Within r2SCAN+U+rVV10, triclinic silver copper palladium chloride AgCu2PdCl6 [P-1, no. 2] is found to have an energy above hull (E_hull) of 38 meV atom⁻¹, a D(E_F) of 0.25 per eV per atom, a bare linear specific-heat coefficient γ_b of 5.8 mJ/(mol K²) and a volumetric mass density of 4.46 g/cm³.

rhombohedral intermetallic Ca2LaNi9 [R-3m, no. 166] was studied in r2SCAN, where its energy above hull (E_hull) equals 0.0 meV atom⁻¹, its cohesive energy per atom equals 4.34 eV atom⁻¹, its D(E_F) equals 0.62 per eV per atom, its bare linear specific-heat coefficient γ_b equals 17.4 mJ/(mol K²) and its volumetric mass density equals 7.14 g/cm³.

Within r2SCAN, tetragonal intermetallic SrAu2InAl [I-4m2, no. 119] is found to have an energy above hull (E_hull) of 63 meV atom⁻¹, a cohesive energy per atom of 3.55 eV atom⁻¹, a D(E_F) of 0.50 per eV per atom, a bare linear specific-heat coefficient γ_b of 5.90 mJ/(mol K²), a volumetric mass density of 8.92 g/cm³ and an E_form (SOC) of -0.642 eV atom⁻¹.

Within r2SCAN, MgAgAuIn [F-43m] is found to have an energy above hull (E_hull) of 48 meV atom⁻¹, a cohesive energy per atom of 2.90 eV atom⁻¹, a D(E_F) of 0.22 per eV per atom, a bare linear specific-heat coefficient γ_b of 2.04 mJ/(mol K²), a volumetric mass density of 9.92 g/cm³ and an E_form (SOC) of -0.311 eV atom⁻¹.

Ti2Pt2Cu2ZnAl [P-4m2] was studied in r2SCAN, where its energy above hull (E_hull) equals 14 meV atom⁻¹, its cohesive energy per atom equals 4.86 eV atom⁻¹, its D(E_F) equals 0.68 per eV per atom, its bare linear specific-heat coefficient γ_b equals 12.72 mJ/(mol K²), its volumetric mass density equals 10.32 g/cm³ and its E_form (SOC) equals -0.661 eV atom⁻¹.

tetragonal intermetallic VCr3 [P4/mmm, no. 123] was studied in r2SCAN, where its energy above hull (E_hull) equals 27 meV atom⁻¹, its cohesive energy per atom equals 3.76 eV atom⁻¹, its D(E_F) equals 0.57 per eV per atom, its bare linear specific-heat coefficient γ_b equals 5.40 mJ/(mol K²) and its volumetric mass density equals 6.69 g/cm³.

the Ni3Sn4-based alloy with site fractions of 3/9 Cu on the Ni sublattice and 6/12 Al on the Sn sublattice was studied in r2SCAN (remark: it fails the test of stability), where its volume change vs. the unreacted elements equals -5.11 %, its formation energy equals -0.241 eV/atom and its energy above the convex hull of competing phases equals 0.16 eV/atom.

Within PBEsol+DMFT, orthorhombic nickel telluride Ni3Te2 [Cmcm, no. 63] is found to have an electronic specific heat coefficient C_el/T of 11.010 mJ/(mol K²).

orthorhombic zirconium vanadium carbide Zr2VC3 [Immm, no. 71] was studied in PBEsol+DMFT, where its electronic specific heat coefficient C_el/T equals 6.474 mJ/(mol K²).

Within r2SCAN, tetragonal intermetallic ScRhIn4Ga [P4/mmm, no. 123] is found to have an energy above hull (E_hull) of 41 meV atom⁻¹, a cohesive energy per atom of 3.58 eV atom⁻¹, a D(E_F) of 0.33 per eV per atom, a bare linear specific-heat coefficient γ_b of 5.46 mJ/(mol K²) and a volumetric mass density of 7.70 g/cm³.

Within r2SCAN, tetragonal yttrium tin silicide Y2SnSi2 [P4/mbm, no. 127] is found to have an energy above hull (E_hull) of 50 meV atom⁻¹, a cohesive energy per atom of 4.87 eV atom⁻¹, a D(E_F) of 0.41 per eV per atom, a bare linear specific-heat coefficient γ_b of 4.85 mJ/(mol K²), a volumetric mass density of 5.26 g/cm³ and an E_form (SOC) of -0.701 eV atom⁻¹.

Sc10RuAg3 [P63/mmc] was studied in r2SCAN, where its energy above hull (E_hull) equals 0.0 meV atom⁻¹, its cohesive energy per atom equals 4.21 eV atom⁻¹, its D(E_F) equals 0.93 per eV per atom, its bare linear specific-heat coefficient γ_b equals 30.7 mJ/(mol K²) and its volumetric mass density equals 4.81 g/cm³.

orthorhombic intermetallic Rh5Zn [Cmmm, no. 65] was studied in r2SCAN, where its energy above hull (E_hull) equals 59 meV atom⁻¹, its cohesive energy per atom equals 4.86 eV atom⁻¹, its D(E_F) equals 1.23 per eV per atom, its bare linear specific-heat coefficient γ_b equals 17.40 mJ/(mol K²) and its volumetric mass density equals 11.71 g/cm³.

rhombohedral silver manganese titanium sulfide Ag3Mn3TiS8 [R-3m, no. 166] was studied in r2SCAN, where its vibrational entropy at 50 K equals 76 J/(mol K), its vibrational entropy at 100 K equals 198 J/(mol K), its vibrational entropy at 200 K equals 396 J/(mol K), its vibrational entropy at 298 K equals 531 J/(mol K), its vibrational entropy at 600 K equals 784 J/(mol K) and its vibrational entropy at 1000 K equals 974 J/(mol K).

Within r2SCAN, orthorhombic Li2NO2P [Cmc21, no. 36] is found to have a vibrational entropy at 50 K of 1.8 J/(mol K), a vibrational entropy at 100 K of 10.2 J/(mol K), a vibrational entropy at 200 K of 40.2 J/(mol K), a vibrational entropy at 298 K of 71.4 J/(mol K), a vibrational entropy at 600 K of 150.0 J/(mol K) and a vibrational entropy at 1000 K of 219.6 J/(mol K).

Within r2SCAN, orthorhombic yttrium vanadium boride Y3VB7 [Cmcm, no. 63] is found to have an energy above hull (E_hull) of 5 meV atom⁻¹, a cohesive energy per atom of 6.16 eV atom⁻¹, a D(E_F) of 0.27 per eV per atom, a bare linear specific-heat coefficient γ_b of 7.0 mJ/(mol K²) and a volumetric mass density of 5.06 g/cm³.

the trigonal intermetallic Ir2RhCo3(11-20) surface [P3m1, no. 156] (film thickness 3.9 Å) was studied in PBEsol+DMFT, where its electronic specific heat coefficient C_el/T equals 117.90 mJ/(mol K²).

tetragonal CCo6Ge2 [P4/mmm, no. 123] was studied in r2SCAN, where its energy above hull (E_hull) equals 173 meV atom⁻¹, its cohesive energy per atom equals 4.73 eV atom⁻¹, its D(E_F) equals 0.45 per eV per atom, its bare linear specific-heat coefficient γ_b equals 9.54 mJ/(mol K²) and its volumetric mass density equals 8.68 g/cm³.

tetragonal AgAlSe4Si [I-4, no. 82] was studied in r2SCAN+rVV10, where its Cv (T = 50 K) equals 58.8 J/(mol K), its Cv (T = 100 K) equals 103.6 J/(mol K), its Cv (T = 200 K) equals 143.5 J/(mol K), its Cv (T = 298 K) equals 158.2 J/(mol K), its Cv (T = 600 K) equals 170.1 J/(mol K) and its Cv (T = 1000 K) equals 172.9 J/(mol K).

rhombohedral cerium neodymium samarium nitride Ce3Nd4SmN8 [R-3m, no. 166] was studied in r2SCAN, where its energy above hull (E_hull) equals 1 meV atom⁻¹, its D(E_F) equals 0.48 per eV per atom, its bare linear specific-heat coefficient γ_b equals 18.2 mJ/(mol K²), its volumetric mass density equals 7.86 g/cm³ and its net magnetization M excluding the 4f moments of neodymium and samarium equals 0.00 μB per formula unit.

BaZnBi2 [P4/nmm] was studied in r2SCAN+rVV10, where its energy above hull (E_hull) equals 3 meV atom⁻¹, its cohesive energy per atom equals 2.87 eV atom⁻¹, its D(E_F) equals 0.15 per eV per atom, its bare linear specific-heat coefficient γ_b equals 1.40 mJ/(mol K²), its volumetric mass density equals 8.14 g/cm³ and its E_form (SOC) equals -0.613 eV atom⁻¹. In experiments on BaZnBi2 (I4/mmm), the Sommerfeld coefficient is 0.48 mJ/(mol K²) (at a low temperature, from the heat capacity, on a single crystal). In experiments on BaZnBi2 (SrZnBi2 type, I4/mmm), the density is 7.98 g/cm³ (single crystal, X-ray density, X-ray diffraction).

a-In15Se66S19 was studied in r2SCAN+rVV10 (remark: a learned potential made the glass), where its S_vib(300 K) equals 5.00 k_B per atom and its zero-point vibrational energy (ZPVE) equals 27.0 meV atom⁻¹.

Within r2SCAN, orthorhombic nickel ruthenium silicide NiRuSi [Pnma, no. 62] is found to have an energy above hull (E_hull) of 0.0 meV atom⁻¹, a cohesive energy per atom of 5.73 eV atom⁻¹, a D(E_F) of 0.66 per eV per atom, a bare linear specific-heat coefficient γ_b of 4.65 mJ/(mol K²) and a volumetric mass density of 8.79 g/cm³.

a-In14Ag9As5Se72 was studied in r2SCAN+rVV10 (remark: a learned potential made the glass), where its S_vib(300 K) equals 5.28 k_B per atom and its zero-point vibrational energy (ZPVE) equals 23.1 meV atom⁻¹.